Computed values

compound	space group	case	expt.	functional	remark	top optical phonon [cm-1]
δ-AuSn	P6₃/mmc	-	-	HSE12s	without LO-TO splitting	157
trigonal Cd₅MgS₂Te₄	P3m1	at 3 GPa	-	HSE	without LO-TO splitting	389
alpha-Sr2VO4	I4/mmm	-	highest zone-centre phonon 612 cm⁻¹ (tetragonal K2NiF4-type, ceramic, 13 K, infrared reflectivity)	r²SCAN	without LO-TO splitting	568
monoclinic Dy₂GeO₅	C2/c	-	-	r²SCAN	without LO-TO splitting	824
B1 scandium nitride	-	+1% biaxial strain in the (001) plane, other dimensions held	ScN (Fm-3m): highest zone-centre phonon 340.7 cm⁻¹ (film, spectroscopic ellipsometry)	GGA-PBEsol	without LO-TO splitting	308
orthorhombic AsCsKLi₄P	Pmm2	-	-	GGA-PBEsol	without LO-TO splitting	457
CdGe3C2	P3m1	at 5 GPa	-	HSE	without LO-TO splitting	841
hexagonal In₂RbSe₄Tl	P-6m2	-	-	r²SCAN	without LO-TO splitting	206
monoclinic Cs₂UO₂Br₄ (cesium uranyl bromide)	C2/m	-	-	GGA-PBEsol	without LO-TO splitting	889
monoclinic MnO₁₂P₃TiZn	Cc	-	-	r2SCAN+U	without LO-TO splitting	1217
cubic AuNa₃O	Pm-3m	-	-	GGA-PBEsol	without LO-TO splitting	369
trigonal Ge₂LaMgZn₂	P-3m1	-	-	GGA-PBEsol	without LO-TO splitting	234
cubic Lu₃MgO	Pm-3m	+3% biaxial strain in the (111) plane, other dimensions held	-	GGA-PBEsol	without LO-TO splitting	327
MgTe	F-43m	+1.6% biaxial strain in the (001) plane	unstrained MgTe (phase not stated): zone-centre TO phonon 235 cm⁻¹ (300 K, Raman spectroscopy)	r²SCAN	without LO-TO splitting	236
tetragonal GeMoY	P4/nmm	-	-	HISS	doubtful; without LO-TO splitting	271
tetragonal Ni₂PtSc₃	P4/mmm	-	-	GGA-PBEsol	without LO-TO splitting	266
orthorhombic Au₂Cs₃I	Immm	-	-	r²SCAN	without LO-TO splitting	84
HfCr2N	P4/nmm	-	-	r²SCAN	without LO-TO splitting	576
tetragonal Nb₂Pt₃	I4/mmm	-	-	GGA-PBEsol	without LO-TO splitting	241
LaGaF6	Fm-3m	-	-	r²SCAN	has imaginary modes; without LO-TO splitting	626
trigonal O₆PbRu₂	P-31m	-	-	GGA-PBEsol	without LO-TO splitting	614
orthorhombic Co₂Pd₃	Cmmm	-	-	GGA-PBEsol	without LO-TO splitting	279
Li8Pb	I4/mmm	-	-	vdW-DF-C09	without LO-TO splitting	337
monoclinic InO₄W	P2₁/c	-	-	r2SCAN+U	without LO-TO splitting	839
rhombohedral As₂EuGa₂O₇	R32	-	-	r²SCAN	without LO-TO splitting	954
trigonal ordered PbS₀.₅Se₀.₅	P3m1	-	-	PET-MAD-S 1.6 (machine-learned potential)	without LO-TO splitting	141
tetragonal SbScSe	P4/nmm	-	-	PET-OMat-S (machine-learned potential)	without LO-TO splitting	230
orthorhombic CaGa₃O₇Y	Cmm2	-	-	r²SCAN	has imaginary modes; without LO-TO splitting	807
α-molybdenum trioxide	Pnma	-	highest zone-centre phonon 996 cm⁻¹ (298 K, b_u Mo-O stretch, infrared)	vdW-DF3-opt2	without LO-TO splitting	1018
Sc6O	P-31m	-	-	r²SCAN	without LO-TO splitting	359
monoclinic NaBO₂ (sodium metaborate)	C2/c	-	-	HSE06+D3	without LO-TO splitting	1288
trigonal Co₄Cu₃Ge₂	P-3m1	-	-	GGA-PBEsol	without LO-TO splitting	274